When BiLi₂Rb₄Sb (Amm2) (+3% [001] uniaxial strain) is calculated with r²SCAN, the volume is 41.1 Å³/atom.
When Ga₃LaNi (I4mm) is calculated with PBEsol, the volume is 18.4 Å³/atom.
We ran r²SCAN on CrMoNbW (F4̄3m) and found that its volume is 15.2 Å³/atom.
When HgO₄U (Cmmm) is calculated with r2SCAN+rVV10, the volume is 15.1 Å³/atom.
When CrFeSi2 (Fm-3m) is calculated with PBEsol, the volume is 10.9 Å³/atom.
We ran PET-OMat-S (machine-learned potential) on AgSr₂ (Pnnm) (at 2 GPa) and found that its volume is 39.8 Å³/atom.
We ran r2SCAN0 on CdInSSb (R3m) and found that its volume is 29.9 Å³/atom.
We ran r2SCAN+rVV10 on F₂NpO₃ (C2/m) and found that its volume is 16.5 Å³/atom.
In experiments on HfSi (Pnma), the volume is 16.97 Å³/atom (diffraction). When HfSi (Cmmm) is calculated with LAK, the volume is 17.9 Å³/atom.
We ran SCAN+rVV10 on As₂In₄PSb (P4̄2m) and found that its volume is 28.8 Å³/atom.
We ran r²SCAN on F₆FeRb (R3̄m) and found that its volume is 15.0 Å³/atom.
We ran SevenNet-0 (machine-learned potential) on Mg₅O₆Zn (P4̄m2) and found that its volume is 15.0 Å³/atom.
When Ir₃MnSc₂ (P3̄m1) is calculated with PET-OMat-S (machine-learned potential), the volume is 15.9 Å³/atom.
When SrCaZnN2 (I4mm) is calculated with HSE06, the volume is 17.7 Å³/atom.
When ordered Rb₀.₂₅K₀.₇₅F (Cmmm) is calculated with r²SCAN, the volume is 19.7 Å³/atom.
When scandium(III) sulfide (Sc₂S₃) (Immm) is calculated with r²SCAN, the volume is 21.6 Å³/atom.